DFT results

| Formula | Symmetry | Case | expt. | Theory | Average volume per atom [Å³/atom] |
|---|---|---|---|---|---|
| hexagonal La2O3 | P-3m1 | - | La2O3 (Ia-3): volume = 18.62 Å³/atom (diffraction) | r²SCAN | 16 |
| Ti2Mo2S5Te3 | P3m1, no. 156 | +2.25% uniaxial strain parallel to [1-100] | - | r²SCAN+D3(BJ)-ATM | 22 |
| cubic CaF2 | - | -1.5% isotropic strain within the (110) plane | unstrained CaF2 (Fm-3m): volume = 13.59 Å³/atom (diffraction) | GGA-PBEsol | 13 |
| ZrNb3S6 | P6322, no. 182 | - | - | r²SCAN | 19 |
| Sr3Au | Cmcm | - | - | r²SCAN+rVV10 | 40 |
| Ba2PbSrO4 | Cmmm, no. 65 | - | - | DFT-LDA | 18 |
| CH3N3O2Se | P-1, no. 2 | at 8 GPa | - | DFT-LDA | 9 |
| Y2Pt3AgGa4 | P-4m2, no. 115 | - | - | r²SCAN | 19 |
| ZnGa2SiN4 | I-42m, no. 121 | - | - | r²SCAN | 11 |
| HfZrS3Te | P3m1, no. 156 | - | - | rVV10 | 25 |
| AuCuCoSn | P3m1, no. 156 | at 5 GPa | - | PET-OMat-S (machine-learned potential) | 17 |
| BaTa2Se6 | P-31m, no. 162 | - | - | r²SCAN+rVV10 | 29 |
| Mn2Pt9Au | P4/mmm, no. 123 | - | - | r²SCAN | 15 |
| As2S2Se | R3m, no. 160 | -1% isotropic strain within the (0001) plane | - | r²SCAN+D3(BJ) | 21 |
| Sc4Rh12P | Im-3m | - | - | r²SCAN | 15 |
| MnCo5Al4 | R-3m, no. 166 | - | - | r²SCAN | 11 |
| Ni2AgSn | Ama2, no. 40 | - | - | r²SCAN | 15 |
| SrCuP2 | Fmm2 | - | - | r²SCAN | 20 |
| Ag2Sb2SeS5 | Cm, no. 8 | at 1.5 GPa | - | r²SCAN | 24 |
| Fe3Pd5 | P4/mmm | - | - | GGA-PBEsol | 14 |
| LaSbO4 | P21/c | - | - | r²SCAN | 15 |
| KBiTi2O6 | P4mm, no. 99 | - | - | r²SCAN | 13 |
| Cs2GeCl4 | P21212 | - | - | r²SCAN+rVV10 | 36 |
| MgGa2TeO6 | C2/c, no. 15 | - | - | r²SCAN | 12 |